Simulation summary

With mBJ, we obtain for ordered Mg0.5Zn0.5Se (#115) (+2.25% equibiaxial strain in (001), other strain components zero) a calculated band gap of 3.0 eV.

With r²SCAN+rVV10, we obtain for Sr3Sn2As4 (#14) a calculated band gap of 0.9 eV.

Calculations on GdCuSi2 (#63) with r²SCAN yield a calculated band gap of 0.0 eV.

Calculations on NpPuO6Br2 (#12) with HSE yield a calculated band gap of 0.0 eV.

Calculations on Zn3P2S8 (#118) with OFR2 yield a calculated band gap of 2.4 eV. Experiment gives Zn3P2S8 (P-4n2) a band gap of 3.12 eV (optical).

Calculations on Mg4SnSiO8 (P3m1) with HSE03 yield a calculated band gap of 4.5 eV.

Calculations on Gd8V7O24 (#2) with r²SCAN yield a calculated band gap of 0.1 eV.

Calculations on WPdPt (#63) (+3.6% equibiaxial strain in (100)) with PBEsol+DMFT yield a calculated band gap of 0.0 eV.

Calculations on HfPt2Au (#123) with LAK yield a calculated band gap of 0.0 eV.

Calculations on BaPtP (#198) with r²SCAN yield a calculated band gap of 0.0 eV. When BaPtP (P213) is measured, the band gap is 0 eV (a metal, no gap).

With DD-r²SCANH, we obtain for K4InI3Br2 (#12) (uniaxial [010] strain of +3%, laterally clamped) a calculated band gap of 4.8 eV.

With HSE, we obtain for FrZnF3 (#221) a calculated band gap of 5.5 eV.

Calculations on RhSbO4 (#14) with MS-PBEl yield a calculated band gap of 1.0 eV.

With r²SCAN+rVV10, we obtain for CoSeI (#59) a calculated band gap of 0.0 eV.

With GW (G0W0@r²SCAN), we obtain for RbSbO3 (R-3) (start: r²SCAN) a calculated band gap of 5.5 eV.

Calculations on CsDyZnSe3 (#63) with HSE (remark: 4f levels left out) yield a calculated band gap of 3.1 eV.